DFT results

compound  space group  system  functional  remark  highest zone-center phonon frequency [cm⁻¹]  experimental value
W2HfC2  R-3m  -  PBEsol  without LO-TO splitting  666  -
Pd2Nb  Immm  -3% biaxial strain in the (100) plane  PBEsol  without LO-TO splitting  227  -
Ba4SiGeO8  Pmn21  at 16 GPa  rigid-ion Morse (force field)  without LO-TO splitting  1008  -
C2H14F2Fe2N2O10S2  P-1  -  r2SCAN+U+rVV10  without LO-TO splitting  3619  -
HgCd2SeTe2  Cm  +2.25% shear strain between [001] and [010]  PET-OMat-S (machine-learned potential)  without LO-TO splitting  162  -
C8H12  C2/c  at 6 GPa  r2SCAN+D3(BJ)  without LO-TO splitting  3294  -
Mg2In2SeS4  P-3m1  -  r2SCAN+rVV10  without LO-TO splitting  406  -
δ-germanium disulfide  I4_1/acd  -  r2SCAN+rVV10  without LO-TO splitting  434  -
AlYF6  Fm-3m  +3% biaxial strain in the (001) plane  r2SCAN  without LO-TO splitting  620  -
PtTe  R-3m  -  optB88-vdW  without LO-TO splitting  165  PtTe (R-3m): highest zone-centre phonon 185.1 cm⁻¹ (film, Raman)
NbIr3Ba4O12  R-3m  -  r2SCAN  without LO-TO splitting  791  -
ZnAu3La4  P4/mmm  at 8 GPa  PBEsol  without LO-TO splitting  144  -